We ran DFT-PBE on CuAu-ordered GaAlN2 in P-4m2 and found that its volume is 11 Å³ per atom. When orthorhombic ErSc3O6 in Pcca is calculated with DFT-PBEsol, the volume is 12 Å³ per atom. We ran DFT-PBEsol on CrB-type NiB (P = 3 GPa) and found that its volume is 8 Å³ per atom. In the lab, NiB (Cmcm) at ambient pressure shows a volume of 8.02 Å³/atom (diffraction). We ran DFT-r2SCAN on orthorhombic Sc2Ni2Sn in Immm and found that its volume is 17 Å³ per atom. Experimentally, Sc2Ni2Sn (P4/mbm) has a volume of 17.00 Å³/atom (diffraction). We ran r2SCAN+rVV10 on In4Sn in I4/m and found that its volume is 26 Å³ per atom. We ran DFT-PBEsol on cubic KI in Fm-3m and found that its volume is 43 Å³ per atom. Experimentally, KI (Fm-3m) has a volume of 43.78 Å³/atom (diffraction). When LiZnP in F-43m (at 8 GPa) is calculated with DFT-PBEsol, the volume is 14 Å³ per atom. Experiment gives LiZnP (F-43m) at ambient pressure a volume of 16.08 Å³/atom (diffraction). We ran rev-vdW-DF2 on Cd2TeSe in R3m and found that its volume is 32 Å³ per atom. We ran DFT-r2SCAN on B1 YSe and found that its volume is 24 Å³ per atom. In experiments on it, the volume is 23.19 Å³/atom (diffraction). We ran DFT-r2SCAN on orthorhombic NaMn2HO2 in Cmc2_1 and found that its volume is 13 Å³ per atom. We ran r2SCAN+rVV10 on Tl4OCl2 in I-42m and found that its volume is 30 Å³ per atom. When Li2CoFeO4 in P2/m is calculated with DFT-r2SCAN, the volume is 8 Å³ per atom.